Within PBEsol, KHgAs (P63/mmc) is found to have a lowest optical phonon at the zone centre (negative if imaginary) of 30.33 cm⁻¹, a mean linear thermal expansion coefficient at 300 K of 25.06 10⁻⁶/K, a mean Grüneisen parameter at 300 K of 1.270, a heat capacity at constant pressure at 300 K of 75.15 J/(mol K) and an entropy at 298.15 K of 143.73 J/(mol K).

As measured, CsCl (B2, Pm-3m) has a linear thermal expansion coefficient of 49.5 10⁻⁶/K (303 to 348 K). As measured, CsCl (CsCl type, Pm-3m) has a Grüneisen parameter of 2.03 (298 K). As measured, CsCl (Pm-3m) has a heat capacity of 52.48 J/(mol K) (300 K) and a standard entropy of 101.17 J/(mol K) (298 K). B1 CsCl was studied in PET-OMAD-S (machine-learned potential), where its mean linear thermal expansion coefficient at 300 K equals 44.00 10⁻⁶/K, its mean Grüneisen parameter at 300 K equals 1.884, its heat capacity at constant pressure at 300 K equals 52.90 J/(mol K) and its entropy at 298.15 K equals 105.52 J/(mol K).

Within PBEsol, HfOS (P213) is found to have a lowest optical phonon at the zone centre (negative if imaginary) of 104.9 cm⁻¹, a mean linear thermal expansion coefficient at 300 K of 5.058 10⁻⁶/K, a mean Grüneisen parameter at 300 K of 1.018, a heat capacity at constant pressure at 300 K of 62.16 J/(mol K) and an entropy at 298.15 K of 69.36 J/(mol K).

Within PET-OMAD-S (machine-learned potential), BaAgSb (P63/mmc) is found to have a lowest optical phonon at the zone centre (negative if imaginary) of 54.71 cm⁻¹, a mean linear thermal expansion coefficient at 300 K of 20.45 10⁻⁶/K, a thermal expansion coefficient across the c axis at 300 K of 9.894 10⁻⁶/K, a thermal expansion coefficient along the c axis at 300 K of 41.55 10⁻⁶/K, a mean Grüneisen parameter at 300 K of 1.764 and a heat capacity at constant pressure at 300 K of 75.90 J/(mol K).

cubic VFeSb was studied in PBEsol, where its lowest optical phonon at the zone centre (negative if imaginary) equals 223.1 cm⁻¹, its mean linear thermal expansion coefficient at 300 K equals 7.378 10⁻⁶/K, its mean Grüneisen parameter at 300 K equals 1.653, its heat capacity at constant pressure at 300 K equals 68.34 J/(mol K) and its entropy at 298.15 K equals 81.12 J/(mol K).

Within PET-OMAD-S (machine-learned potential), Ti3AlB (Pm-3m) is found to have a lowest optical phonon at the zone centre (negative if imaginary) of 198.0 cm⁻¹, a mean linear thermal expansion coefficient at 300 K of 7.338 10⁻⁶/K, a mean Grüneisen parameter at 300 K of 1.275, a heat capacity at constant pressure at 300 K of 103.50 J/(mol K) and an entropy at 298.15 K of 112.95 J/(mol K).

Within PBEsol, harmonic, TaAu2 (P6/mmm) (element: Au) is found to have a ratio of the lowest phonon gap's upper edge to its lower (1 if there is no gap) by PBEsol of 1, a zero-point energy by PBEsol of 22.4 meV per atom, a vibrational entropy at 298 K by PBEsol of 122.4 J/(mol K), a mean frequency of Au's vibrations by PBEsol of 123 cm⁻¹, a mean force constant of Au by PBEsol of 203 N/m and a root-mean-square displacement of Au along one axis at 0 K by PBEsol of 0.0296 Å.

Within PBEsol, AuCu3-type ScIn3 is found to have a lowest optical phonon at the zone centre (negative if imaginary) of 90.37 cm⁻¹, a mean linear thermal expansion coefficient at 300 K of 19.00 10⁻⁶/K, a mean Grüneisen parameter at 300 K of 2.030, a heat capacity at constant pressure at 300 K of 101.68 J/(mol K) and an entropy at 298.15 K of 169.84 J/(mol K).

As measured, BaS (Fm-3m) has a linear thermal expansion coefficient of 12 10⁻⁶/K (cubic, 298 to 1273 K), a heat capacity of 49.38 J/(mol K) (295 K, low-temperature calorimetry) and a standard entropy of 78.24 J/(mol K) (298 K). NaCl-type BaS was studied in LDA, where its mean linear thermal expansion coefficient at 300 K equals 11.60 10⁻⁶/K, its mean Grüneisen parameter at 300 K equals 1.376, its heat capacity at constant pressure at 300 K equals 48.64 J/(mol K) and its entropy at 298.15 K equals 77.32 J/(mol K).

Within PBEsol, harmonic, ThAuSi (P-6m2) is found to have a ratio of the lowest phonon gap's upper edge to its lower (1 if there is no gap) by PBEsol of 1.75, a zero-point energy by PBEsol of 27.5 meV per atom, a vibrational entropy at 298 K by PBEsol of 119.4 J/(mol K) and a harmonic heat capacity at 298 K by PBEsol of 70.5 J/(mol K).

Within PBEsol, Be3ZnTe4 (P-43m) is found to have a mean linear thermal expansion coefficient at 300 K of 7.711 10⁻⁶/K, a mean Grüneisen parameter at 300 K of 0.877, a heat capacity at constant pressure at 300 K of 173.84 J/(mol K) and an entropy at 298.15 K of 239.92 J/(mol K).

Within PET-MAD, harmonic (on a structure that the potential relaxed and DFT didn't), AcN (P63/mmc) is found to have a ratio of the lowest phonon gap's upper edge to its lower (1 if there is no gap) by a learned potential of 1, a zero-point energy by a learned potential of 38.4 meV per atom, a vibrational entropy at 298 K by a learned potential of 65.4 J/(mol K) and a harmonic heat capacity at 298 K by a learned potential of 44.8 J/(mol K).

ScAg2Mg (Fm-3m) was studied in PBEsol, where its lowest optical phonon at the zone centre (negative if imaginary) equals 84.63 cm⁻¹, its mean linear thermal expansion coefficient at 300 K equals 16.08 10⁻⁶/K, its mean Grüneisen parameter at 300 K equals 1.842, its heat capacity at constant pressure at 300 K equals 99.44 J/(mol K) and its entropy at 298.15 K equals 154.72 J/(mol K).

When ZrH2 (I4/mmm) at ambient pressure is measured, the linear thermal expansion coefficient is 9.3 10⁻⁶/K (polycrystal, 297 to 573 K, X-ray diffraction), the heat capacity is 31 J/(mol K) (single crystal, 298 K) and the standard entropy is 35 J/(mol K) (single crystal, 298 K). Within PBEsol, epsilon-ZrH2 (I4/mmm) (at 15 GPa) is found to have a lowest optical phonon at the zone centre (negative if imaginary) of 1217 cm⁻¹, a mean linear thermal expansion coefficient at 300 K of 3.585 10⁻⁶/K, a mean Grüneisen parameter at 300 K of 1.099, a heat capacity at constant pressure at 300 K of 27.378 J/(mol K) and an entropy at 298.15 K of 31.05 J/(mol K).

As measured, NbB2 (P6/mmm) at ambient pressure has a linear thermal expansion coefficient of 8 10⁻⁶/K (300 to 1300 K), a linear thermal expansion coefficient of 5.51 10⁻⁶/K (polycrystal, in the basal plane, 298 to 1023 K, high-temperature X-ray diffraction), a linear thermal expansion coefficient of 8.4 10⁻⁶/K (along c) and a heat capacity of 11.445 cal/(mol K) (298 K). Within PBEsol, hexagonal NbB2 (at 2 GPa) is found to have a lowest optical phonon at the zone centre (negative if imaginary) of 441.1 cm⁻¹, a mean linear thermal expansion coefficient at 300 K of 5.415 10⁻⁶/K, a thermal expansion coefficient across the c axis at 300 K of 2.885 10⁻⁶/K, a thermal expansion coefficient along the c axis at 300 K of 10.47 10⁻⁶/K, a mean Grüneisen parameter at 300 K of 1.686 and a heat capacity at constant pressure at 300 K of 49.17 J/(mol K).

BeZrSi (P63/mmc) was studied in PBEsol, where its entropy at 298.15 K equals 55.29 J/(mol K).

SnZrSe4 (I-4) was studied in PBEsol, where its lowest optical phonon at the zone centre (negative if imaginary) equals 36.74 cm⁻¹, its mean linear thermal expansion coefficient at 300 K equals 17.20 10⁻⁶/K, its mean Grüneisen parameter at 300 K equals 0.484, its heat capacity at constant pressure at 300 K equals 143.88 J/(mol K) and its entropy at 298.15 K equals 270.12 J/(mol K).

MoGe2 (Pnma) (element: Ge) was studied in a learned potential, harmonic, on a structure that the potential relaxed and DFT didn't, where its ratio of the lowest phonon gap's upper edge to its lower (1 if there is no gap) by a learned potential equals 1, its zero-point energy by a learned potential equals 38.1 meV per atom, its vibrational entropy at 298 K by a learned potential equals 82.5 J/(mol K), its mean frequency of Ge's vibrations by a learned potential equals 197 cm⁻¹ and its root-mean-square displacement of Ge along one axis at 298 K by a learned potential equals 0.062 Å.

Experiment gives CuI (F-43m) a linear thermal expansion coefficient of 19.2 10⁻⁶/K, a heat capacity of 54.1 J/(mol K) (298.15 K, evaluated compilation) and a standard entropy of 96.7 J/(mol K) (298 K). Within PBEsol, zincblende CuI is found to have a mean linear thermal expansion coefficient at 300 K of 12.72 10⁻⁶/K, a mean Grüneisen parameter at 300 K of 1.267, a heat capacity at constant pressure at 300 K of 49.22 J/(mol K) and an entropy at 298.15 K of 88.52 J/(mol K).

Within r2SCAN+rVV10, harmonic, BaAuSb (P63/mmc) is found to have a vibrational entropy at 298 K by r2SCAN of 147.3 J/(mol K), a lowest phonon among the waves that double the cell (negative if imaginary) by r2SCAN of 31 cm⁻¹, a highest phonon at Γ without the LO shift by r2SCAN of 137 cm⁻¹, a mean phonon frequency by r2SCAN of 87 cm⁻¹, a zero-point energy by r2SCAN of 16.2 meV per atom and a ratio of the lowest phonon gap's upper edge to its lower (1 if there is no gap) by r2SCAN of 1.12.

Ti2BN (Cmcm) was studied in r2SCAN, quasi-harmonic to first order, at constant pressure, where its heat capacity at constant pressure at 300 K by r2SCAN equals 72.4 J/(mol K).

Rh4SnB2 (I4/mcm) (element: Sn) was studied in r2SCAN, harmonic, where its ratio of the lowest phonon gap's upper edge to its lower (1 if there is no gap) by r2SCAN equals 1.39, its zero-point energy by r2SCAN equals 48.2 meV per atom, its vibrational entropy at 298 K by r2SCAN equals 188.3 J/(mol K), its mean frequency of Sn's vibrations by r2SCAN equals 166 cm⁻¹, its mean force constant of Sn by r2SCAN equals 223 N/m and its root-mean-square displacement of Sn along one axis at 0 K by r2SCAN equals 0.033 Å.

O3-NaScO2 (R-3m) was studied in PBEsol, where its lowest optical phonon at the zone centre (negative if imaginary) equals 167.0 cm⁻¹, its mean linear thermal expansion coefficient at 300 K equals 13.27 10⁻⁶/K, its thermal expansion coefficient across the c axis at 300 K equals 10.34 10⁻⁶/K, its thermal expansion coefficient along the c axis at 300 K equals 19.15 10⁻⁶/K, its mean Grüneisen parameter at 300 K equals 1.499 and its heat capacity at constant pressure at 300 K equals 81.88 J/(mol K).

Within r2SCAN, harmonic, at constant volume, Mg3Sc2Si3O12 (Pnma) is found to have a harmonic heat capacity at 298 K by r2SCAN of 334 J/(mol K).